r²SCAN+rVV10 gives ZrCuIn [P6_3/mmc, hexagonal] a near-Fermi-level density of states (DOS, window half-width ≈ 0.2 eV) of 0.277 states/eV per atom.

r²SCAN+U gives AgCuO2 [P6_3/mmc, hexagonal] a bulk modulus B of 149 GPa. Experiment gives AgCuO2 (C2/m) a bulk modulus of 118.2 GPa (high-pressure X-ray powder diffraction to 36 GPa).

HSE06+D3 predicts that HgCdTe2 [Pbam, orthorhombic] has a theoretical direct band gap of 1.23 eV, a theoretical SOC-corrected band gap of 0.97 eV, a ρ of 7.29 g/cc and a formation energy ΔE_cp relative to the most competing phases of 22 meV/atom.

HSE06, on the structure from HSEsol predicts that TiPoO4 [Cmc2_1, orthorhombic] has an ε_∞ (HSE06) of 5.56.

DFT-r2SCAN gives VMo11 [Immm, orthorhombic] a smallest molybdenum–molybdenum separation d_min of 2.70 Å and a shortest V–Mo distance of 2.70 Å.

r²SCAN with spin–orbit coupling gives CB electrons in NaSr3Be3(BO3)3F4 [R3m, rhombohedral] a highest power factor normalised by the relaxation time at room temperature of 3.0 ×10¹⁰ W/(m K² s), a highest power factor normalised by the relaxation time at 600 K of 8.5 ×10¹⁰ W/(m K² s) and a highest power factor normalised by the relaxation time at 900 K of 15 ×10¹⁰ W/(m K² s).

DFT-r2SCAN gives InSn2S4 [Cmmm] an absorptive part of the interband relative permittivity at 0.5 eV of 2.9, an absorptive part of the interband relative permittivity at 0.75 eV of 1.4, an absorptive part of the interband relative permittivity at 1 eV of 0.75, an absorptive part of the interband relative permittivity at 1.25 eV of 0.55, an absorptive part of the interband relative permittivity at 1.5 eV of 2.5 and an absorptive part of the interband relative permittivity at 2 eV of 7.8.

PBE0 gives Al2Se2Te [I4_1md, tetragonal] (-4.5% uniaxial strain along [100]) a theoretical energy band gap of 3.81 eV.

r²SCAN+rVV10 with HSE06 band edges predicts that V_{In} in InAlAs2 [R3m, rhombohedral] (in the growth that favours it most) (remark: further charges may be stable) has a formation energy in the -3 charge state with the Fermi level at the valence band maximum of 4.69 eV.

r²SCAN+rVV10 predicts that tetragonal Ni2B(101) on top of tetragonal InGaP2(001) [zincblende (100)] (remark: this method failed a lab check: work of separation) has an ideal work of separation (W_sep) of 2.33 J m-2.

HSEsol gives Ca2ScRuO6 [Fm-3m, cubic] (remark: not the ground state) a C11 of 379.9 GPa, a C12 of 88.01 GPa, a C44 of -9.11 GPa and a highest spin magnetic moment among all atomic sites of 1.794 μB.

r²SCAN+rVV10 gives CuAu-ordered CuAlSe2 [P-4m2] an average on-site IFC (Cu) of 60 N/m, an average on-site IFC (Al) of 144 N/m and an average on-site IFC (Se) of 127 N/m.

AM05 gives SrCuP [F-43m] (remark: doubtful: the gap is so narrow that the bands may be inverted) an average electron effective mass of 0.06 m₀.

DFT-PBEsol predicts that Fe4MnCoPt2 [P-6m2, hexagonal] (1 + 1 superlattice) (remark: doubtful) has a near-Fermi-level density of states (DOS, window half-width ≈ 0.4 eV) of 1.151 states/eV per atom, a spin polarisation of the electronic states near the Fermi level of -34.44 % and a highest spin magnetic moment among all atomic sites of 2.706 μB.

r²SCAN+rVV10 with HSE06 band edges predicts that Mg_{In} in Zn3In2Se6 [R3, rhombohedral] (site 3a at 0 0 0.16) (remark: further charges may be stable) has a (0/−1) CTL above the VBM of 0.41 eV and a (0/−1) CTL below the CBM of 1.47 eV.

DFT-PBEsol gives a (110) slab of Fe2CuAl3 (about 8 Å thick, with Ag for the outermost Cu) a work function Φ of 4.81 eV.